Simulation summary

When CeNi3In6 (space group Pmmn) is calculated with r2SCAN meta-GGA, the K is 84.1 GPa.
When the (110) AuCuSi surface (space group F-43m) (4.0 Å thick film) is calculated with GGA-PBEsol, the calculated energy band gap is 0.00 eV.
When R-3c Ti2O3(0001) on C2/m MnPS3(001) is calculated with r2SCAN+rVV10 (remark: this method failed a lab check: work of separation), the work of separation is 1.69 J/m2.
When a NdN(100) (Fm-3m)/Sr3BiN(100) (Pm-3m) junction is calculated with r2SCAN+rVV10, the work of separation is 1.02 J/m2 and the shortest distance across the interface is 2.36 Å.
We ran r2SCAN+rVV10 on L10 CuPd (space group P4/mmm) (remark: doubtful: it includes the strain energy of another functional's geometry) and found that its ΔHf is -0.13 eV/atom. In the lab, CuPd (Pm-3m) shows a formation enthalpy of -25.3 kJ/mol.
We ran r2SCAN meta-GGA on Ni4Rh2V (space group P1) and found that its magnetic moment per atom is 0.26 Bohr magnetons per atom.
When N6Pa3Si (space group Cmc2_1) is calculated with r2SCAN meta-GGA, the electron effective mass is 5.80 m0.
When CaS3Sb (space group R-3) is calculated with r2SCAN+D3(BJ), the ΔHf is -1.02 eV/atom.
When the Mo2N/AlGaN2(10-10) contact is calculated with r2SCAN with HSE06 band edges (remark: this method failed its lab check), the barrier height ΦBn is 2.02 eV and the barrier height ΦBp is 2.16 eV.
We ran HSE06 + spin-orbit coupling on n-type conduction in BiCa2O6Sc (space group P2_1/c) and found that its maximum S²σ/τ at 300 K for abs(S) ≥ 100 μV/K is 6.3 ×10¹⁰ W/(m K² s).
When the SrN2O6(100) (Pa-3)/Cu2ZnSnS4(001) (I-4) heterojunction is calculated with r2SCAN+rVV10 with HSE06 band edges, the band offset VBM(SrN2O6) − VBM(Cu2ZnSnS4) is -4.28 eV and the band offset CBM(SrN2O6) − CBM(Cu2ZnSnS4) is 0.172 eV.
We ran r2SCAN+rVV10 on BeTe2Zn (space group P-4m2) (temperature: 300) and found that its κL along the highest-κ direction at 300 K (r2SCAN, BTE) is 22.66 W/(m·K), its directionally averaged lattice thermal conductivity κl at 300 K for a monoisotopic composition (Peierls–Boltzmann equation, r2SCAN) is 23.42 W/(m·K), its four-phonon contribution to the total scattering rate of heat-carrying phonons at 300 K (BTE, r2SCAN) is 11.6 %, its phonon MFP at 50% of cumulative κL at 300 K from the Boltzmann transport equation with r2SCAN is 119.8 nm, its BTE-calculated LTC along the a axis at 300 K using r2SCAN is 22.66 W/(m·K) and its phonon thermal conductivity along b at 300 K from r²SCAN Boltzmann transport calculations is 22.66 W/(m·K).
When I4/mmm MoSi2(101) on I-42d CuInS2(101) is calculated with r2SCAN+rVV10 with HSE06 band edges (remark: this method failed a lab check: a barrier's change between two metals on one substrate), the barrier height ΦBn is 0.07 eV and the barrier height ΦBp is 1.11 eV.
We ran r2SCAN + spin-orbit coupling on holes in Zn3Ta2O8 (space group C2/c) (remark: The holes are so heavy that they may hop rather than move in bands, which the calculation assumes) and found that its Seebeck coefficient α for a doping density of 1e+18/cm³ at 900 K is 851 μV K⁻¹, its Seebeck coefficient α for a doping density of 1e+19/cm³ at 900 K is 653 μV K⁻¹, its Seebeck coefficient α for a doping density of 1e+20/cm³ at 900 K is 454 μV K⁻¹ and its Seebeck coefficient α for a doping density of 1e+21/cm³ at 900 K is 256 μV K⁻¹.
We ran r2SCAN meta-GGA on moganite (SiO2) (space group C2/c) and found that its first moment of the normalized silicon partial phonon density of states is 608 cm⁻¹ and its first moment of the normalized oxygen partial phonon density of states is 546 cm⁻¹.
When Al2As3Ga (space group I-4m2) (temperature: 300) is calculated with Boltzmann equation in PET-MAD, on a structure that the potential relaxed and DFT didn't, the wave-like tunneling fraction of κL at 300 K from the Boltzmann transport equation with a machine learning potential is 0.13 %, the four-phonon scattering rate normalized to the total rate for heat-carrying phonons at 300 K (BTE with MLP force constants) is 11.9 %, the phonon mean free path at which the normalized cumulative κL reaches 0.5 (BTE with an MLFF, T = 300 K) is 289.3 nm, the 300 K lattice thermal conductivity (LTC) along a from the Peierls–Boltzmann equation using a machine-learned potential is 44.14 W/(m·K), the MLIP-based phonon thermal conductivity in the b direction at 300 K from Boltzmann transport theory is 44.14 W/(m·K) and the κL,c(300 K) from MLIP + phonon BTE is 34.09 W/(m·K).
When zinc-blende Sn0.5Ge0.5 is calculated with GGA-PBEsol, the near-Fermi-level density of states (DOS, window half-width ≈ 0.4 eV) is 0.067 states/eV per atom, the highest Γ-point phonon frequency of the simulation cell is 226.2 cm⁻¹ and the ΔE_mix vs. Fd-3m Ge and Fd-3m Sn is 29.93 meV/atom.
When Ba2Nb2O7 (space group C2/m) (pressure: 16 GPa) is calculated with SevenNet-l3i5 (machine-learned potential) (remark: without LO-TO splitting), the highest optical phonon frequency at Γ is 829 cm⁻¹.
When FeO10P2Ti2 (space group P2_1/c) is calculated with r2SCAN+U and HSE06, the ν of the strongest IR band is 657 cm⁻¹, the integrated intensity of the strongest infrared absorption band is 3582 km/mol, the total intensity of the IR-active modes is 20155 km/mol and the highest polar LO phonon frequency is 1223 cm⁻¹.
When a freestanding sheet of ordered WSe1.5Te0.5 (space group P2/m) (2 ML) is calculated with r2SCAN+D3(BJ)-ATM, the energy of cleavage is 0.34 J/m2.
When Cd3Pb3Y2 (space group Pmmm) is calculated with r2SCAN meta-GGA, the yttrium 4d occupation number per atom is 2.4, the band center ε_4d − EF of occupied Y states is -2.11 eV, the cadmium 4d occupation number per atom is 10, the band center ε_4d − EF of occupied Cd states is -9.23 eV, the lead 6s occupation number per atom is 1.7 and the band center ε_6s − EF of occupied Pb states is -8.83 eV.
We ran r2SCAN meta-GGA on Ba2FLa3O12Si3 (space group P6_3/m) (temp. 300 K) and found that its median phonon mean free path for heat conduction is 46 nm, its median vg of heat-carrying phonons is 2.7 km s⁻¹ and its median lifetime of heat-carrying phonons is 16 ps.
We ran r2SCAN meta-GGA on As5SbSc6 (space group C2/m) and found that its R(450 nm) is 42 %, its R(550 nm) is 42 %, its R(633 nm) is 43 % and its R(650 nm) is 43 %.
When perovskite gadolinium scandate is calculated with HSEsol, the ε(0) is 23.7. Experiment gives GdScO3 (Pnma) a static permittivity of 23.8 (capacitance at room temperature).
We ran r2SCAN+rVV10 on C14H14Br2O2Se (space group P-1) and found that its effective mass of holes at an angle of 3° to [101] is 5.7 m0, its effective hole mass at 10 degrees from the direction perpendicular to the a–c plane is 19 m0 and its effective mass of holes at an angle of 27° to [10−1] is 24 m0.
When Mg30NbNiO32 (space group P4/mmm) is calculated with r2SCAN+U, the magnitude of e²qQ/h at the Nb site is 0.913 MHz and the highest Nb NQR frequency is 0.152 MHz.
We ran r2SCAN meta-GGA on HgTlY (space group P-3m1) and found that its density of states at the Fermi level with spin-orbit coupling is 0.18 per eV per atom.
We ran OFR2 on Ag4SiCS6 (space group Pm) (remark: doubtful: it includes the strain energy of another functional's geometry) and found that its ΔHf is -0.11 eV/atom.
When Mg5ZnO6 (space group P-6m2) (+1% biaxial strain in the (11-20) plane) is calculated with HSE06+BSE, the binding energy of the first direct exciton is 0.788 eV, the lowest bright exciton energy is 3.724 eV and the RI at 589 nm (incl. excitons) is 1.779.
We ran r2SCAN meta-GGA on Ag4Pr3Sn4 (space group Immm) (remark: metallic, and in good metals electrons carry most of the heat) and found that its B/G is 1.75, its longitudinal elastic wave velocity (vl) is 4.06 km s⁻¹, its S-wave velocity VS is 2.31 km s⁻¹, its vm is 2.57 km s⁻¹, its Debye temperature is 263 K and its minimum lattice thermal conductivity is 0.57 W/(m·K).
We ran r2SCAN meta-GGA on AuRhZnZr (space group I-4m2) and found that its D(EF) is 0.19 per eV per atom.
When I6Mo (space group R-3) (pressure: 8 GPa) is calculated with SCAN, the calculated energy band gap is 0.00 eV.